Q: What does r2SCAN+U give for V7Sb3O24 (P1, no. 1)?
A: The elastic constant (C11) is 76.2 GPa, the elastic constant (C12) is 0.4 GPa, the elastic constant (C13) is 22.5 GPa, the elastic constant (C22) is 76.0 GPa, the elastic constant (C23) is 24.6 GPa and the elastic constant (C33) is 56.1 GPa.

Q: What does r²SCAN give for Hf4AlC3 (P6_3/mmc, no. 194)?
A: The lattice constant a is 3.287 Å and the lattice constant c is 24.91 Å.

Task: estimate the HSE06 result for a (31-2)-oriented surface of SbS2 (C2/m, no. 12) (S-terminated, with S, S and SbS beneath, from the bulk band edges).
Answer: surface ionization energy 5.46 eV

Q: What does HSE06 give for CoPtGeAs (P3m1, no. 156)?
A: The calculated band gap is 0.00 eV.

Q: What does r2SCAN with spin–orbit coupling give for NaPb2BiCl8 (P2/m)?
A: The valence spin splitting is 0.00 meV, the valence spin splitting coefficient α is 0.00 eV Å, the conduction spin splitting is 0.00 meV and the conduction spin splitting coefficient α is 0.00 eV Å.

Q: What does SevenNet-l3i5+D3(BJ) (machine-learned potential) give for K3RbBeAs2 (R3m, no. 160)?
A: The lowest optical phonon at the zone centre (negative if imaginary) is 44.16 cm⁻¹.

Q: What does r²SCAN give for Mn2CoGa (Imm2, no. 44)?
A: The net magnetic moment is 0.00 μB per atom.
Experimentally, Mn2CoGa (F-43m) has a saturation moment per atom of 0.5125 μB (polycrystal, 5 K, SQUID VSM magnetisation).

Q: What does HSE06 with spin–orbit coupling give for holes in the valence band of Bi2TeI (R-3m, no. 166)?
A: The Seebeck coefficient at 900 K (doping 1e+18 per cm³) is 11 μV/K, the Seebeck coefficient at 900 K (doping 1e+19 per cm³) is 12 μV/K, the Seebeck coefficient at 900 K (doping 1e+20 per cm³) is 25 μV/K and the Seebeck coefficient at 900 K (doping 1e+21 per cm³) is 33 μV/K.

Q: What does r2SCAN+rVV10 give for C9H6O3W (P2_1/m, no. 11)?
A: The nearest neighbours (H–C) is 1.08 Å, the nearest neighbours (C–O) is 1.16 Å and the nearest neighbours (W–C) is 1.95 Å.

Q: What does r²SCAN give for K2Zr6O13 (C2/m, no. 12)?
A: The mean Bader basin volume (K) is 20.9 Å³, the mean Bader basin volume (Zr) is 10.6 Å³ and the mean Bader basin volume (O) is 16.5 Å³.

Task: estimate the r2SCAN+rVV10 result for Rh(111) on top of rhombohedral MoS2(0001).
Answer: shortest distance across 2.31 Å and interface dipole 0.187 eV

Q: What does PBEsol give for Sc2NiAs (Amm2, no. 38)?
A: The lowest optical phonon at the zone centre (negative if imaginary) is 131.9 cm⁻¹.